Simulation summary

CsVP2S7 [C2]; TM; maximum site-projected spin moment 1.763 μB
RbMgCrBr6, (11-20) film, about 10 Å thick, with Cl for the outermost Br; r2SCAN; maximum site-projected spin moment 3.008 μB
(001) triclinic CuO<sub>8</sub>P<sub>2</sub>Zn<sub>2</sub> surface [P-1], 18.4 Å slab; vdW-DF-C09; maximum site-projected spin moment 0.562 μB
rhombohedral Cr<sub>2</sub>Se<sub>3</sub> [R-3c]; r2SCAN; maximum site-projected spin moment 3.078 μB; vs measured: Cr2Se3 (R-3): ordered moment = 2.6 μB (for Cr, 6.5 K, quoted from the magnetic structure study of Adachi et al.)
tetragonal CdSe<sub>4</sub>Y<sub>2</sub> [I4<sub>1</sub>/amd], Sb<sub>Se</sub>, 1 out of 16; r2SCAN; maximum site-projected spin moment 0.289 μB
monoclinic CuO<sub>8</sub>Sb<sub>2</sub>Sr<sub>2</sub> [C2/m], at the lattice parameters of Sr<sub>2</sub>CuP<sub>2</sub>O<sub>8</sub>; rSCAN; maximum site-projected spin moment 0.628 μB
trigonal BaFeO<sub>6</sub>Sb [P312], FM spin arrangement; LDA; maximum site-projected spin moment 2.351 μB
CuV2O6 [P-1], -2.4% biaxial strain in the (001) plane; PBEsol+U; maximum site-projected spin moment 0.678 μB; vs measured: unstrained CuV2O6 (triclinic, P-1): ordered moment = 0.7 μB (for Cu, 0 K, powder neutron diffraction with NMR extrapolation)
monoclinic MgO<sub>2</sub>V [C2/m], +2% uniaxial deformation along [100]; WC; maximum site-projected spin moment 1.971 μB
tetragonal Ni<sub>4</sub>Si<sub>3</sub>Sr<sub>2</sub> [I-4m2]; PBEsol+SOC; maximum site-projected spin moment 0.264 μB; largest magnitude of the atomic orbital moment μ<sub>L</sub> 0.024 μB
cubic perovskite F<sub>3</sub>NiTl; LDA (remark: not the ground state); maximum site-projected spin moment 1.655 μB
In7NAs6 [R3m], neutral In vacancy (site 1 of 7), 42-atom cell; r2SCAN+D3(BJ); maximum site-projected spin moment 0.967 μB